Computed values

Calculations on Sc₄Hf₃NbN₈ in #166 with r²SCAN yield an average volume per atom of 11.3 Å3/atom. With vdW-DF-cx, we obtain for CaN2Cl2 in C2/m (remark: doubtful) a hole conductivity effective mass (directional harmonic mean) of 4.342 m0. Calculations on Gd2Mo2O7 in I41/a with r²SCAN+U yield a net magnetization of 1.64 μB/atom. As measured, Gd2Mo2O7 (cubic pyrochlore, Fd-3m) has a saturation moment per atom of 1.436 μB (powder, 2.5 K, magnetisation). With r²SCAN+rVV10, we obtain for a-Si–O–Ca–Na–Mg (24.9 at.% Si, 60.1 at.% O, 3.7 at.% Ca, 9.3 at.% Na and 2.1 at.% Mg) (remark: a learned potential made the glass; this method failed its lab check; its conductivities tend to be low) an Allen–Feldman κ at 600 K of 0.963 W/m·K. With r²SCAN, we obtain for Bi₃VMoSiO₁₂ in #1 a net magnetization of 0.00 μB/atom. Calculations on Tl₂Sc₂TeS₆ in #12 with r²SCAN+rVV10 yield a vibrational contribution to the free energy at 50 K of 31 meV per atom, a vibrational contribution to the free energy at 100 K of 26 meV per atom, a vibrational contribution to the free energy at 200 K of 4 meV per atom, a vibrational contribution to the free energy at 298 K of -28 meV per atom, a vibrational contribution to the free energy at 600 K of -169 meV per atom and a vibrational contribution to the free energy at 1000 K of -416 meV per atom. Calculations on InGaIrO₆ in #163 with HSE06 yield a calculated E_g (direct) of 1.66 eV. With HSE06, we obtain for chalcopyrite CuAlTe₂ a calculated E_g (direct) of 2.26 eV, a calculated band gap in the presence of spin-orbit coupling of 2.04 eV and a calculated direct gap E_g,dir with spin-orbit coupling included of 2.04 eV. When it is measured, the band gap is 2.06 eV and the band gap is 2.06 eV. Calculations on CaCuSi in P-6m2 with r²SCAN yield a Fermi-level DOS projected onto Ca 3d orbitals (per eV per Ca atom) of 0.32, a Fermi-level DOS projected onto Cu 3d orbitals (per eV per Cu atom) of 0.15 and a Fermi-level DOS projected onto Si 3p orbitals (per eV per Si atom) of 0.79. Calculations on R3̄ ZnSnF₆(011̄2) grown on P4₂/nmc ZrO₂(100) with r²SCAN+rVV10 with HSE06 band edges yield a VBO (ZnSnF₆ − ZrO₂) of -4.90 eV and a CBO (ZnSnF₆ − ZrO₂) of -4.27 eV. Calculations on La₂IrIn in #63 with r²SCAN (remark: metallic, and in good metals electrons carry most of the heat) yield a Pugh's ratio B/G of 2.48, a longitudinal sound velocity v_L of 3.20 km s⁻¹, a S-wave velocity V_S of 1.64 km s⁻¹, a mean acoustic wave velocity of 1.84 km s⁻¹, a θ_D of 178 K and a minimal lattice thermal conductivity (k_min) of 0.38 W/m·K. With r²SCAN, we obtain for HoAlGe in Cmcm a Ge quadrupolar coupling constant C_Q (absolute value) of 29.6 MHz and a maximum germanium nuclear quadrupole resonance (NQR) frequency of 4.86 MHz.